First-principles data

| formula | space group | functional | incompressibility [GPa] | experiment |
|---|---|---|---|---|
| ZrNi4Ge2 (zirconium nickel germanide) | No. 136 | r²SCAN | 185 | - |
| rock-salt YbTe | - | MS2 | 44 | bulk modulus = 46 GPa (powder, high-pressure X-ray diffraction) |
| intermetallic Ru2CuNi | No. 99 | MACE-MPA-0 (machine-learned potential) | 208 | - |
| AuSiTe | No. 62 | r²SCAN+rVV10 | 38 | - |